Formula; Symmetry; Functional; Compression modulus [GPa]; experimental value
tetragonal Pd5Zn4Al; P4/mmm; DFT (r2SCAN); 161; -
Sr6CuRu2O12; C2/m; DFT (r2SCAN); 124; -
tetragonal Cs2SnBr4I2; I4/mmm; DFT (r2SCAN); 11; -
V3MoC4; I4/mmm; MACE-MPA-0 (machine-learned potential); 347; -
orthorhombic ZrNb2C2; Immm; DFT (r2SCAN); 204; -
orthorhombic ScFe2CP; Cmcm; DFT (r2SCAN); 146; -
Mg2ScWS5O; P1; PET-OMAD-S (machine-learned potential); 86; -
VF2; P42/mnm; r2SCAN+U; 106; -
hexagonal Mo2P3; P-6m2; DFT (r2SCAN); 180; -
rhombohedral TaB2 (tantalum diboride); R-3m; DFT (r2SCAN); 264; TaB2 (AlB2-type hexagonal, P6/mmm): bulk modulus = 336.3 GPa (powder, equation of state from high-pressure X-ray diffraction)
Ca6GaN5; P63/mcm; DFT (r2SCAN); 79; -
hexagonal NbMoC2; P-6m2; HSEsol; 352; -
HgWO4; C2/c; DFT (r2SCAN); 80; bulk modulus = 72.7 GPa (powder, high-pressure X-ray diffraction to 16 GPa)
rhombohedral Rb2Zr3OF12; R-3m; DFT (r2SCAN); 63; -
orthorhombic CsBeSbSe3; Cmc21; r2SCAN+rVV10; 25; -
rhombohedral LaAlO3; R-3c; DFT (r2SCAN); 201; bulk modulus = 177 GPa (rhombohedral perovskite, XRD)
Ca3Ni7Zn2; R-3m; DFT (r2SCAN); 107; -
tetragonal PtGa5; I4/mcm; DFT (r2SCAN); 99; -
wurtzite GaN; P63mc; DFT (PBEsol); 189; bulk modulus = 210 GPa (wurtzite, Brillouin scattering)
triclinic Nd6Si4S17; P-1; DFT (r2SCAN); 52; -
monoclinic CsCu3TiSe4; P2; DFT (r2SCAN); 22; -
Cr5B3; I4/mcm; DFT (PBEsol); 314; -
tetragonal ZrTiAg; I4mm; DFT (r2SCAN); 113; -
MnPdO4; P21/c; r2SCAN+U; 219; -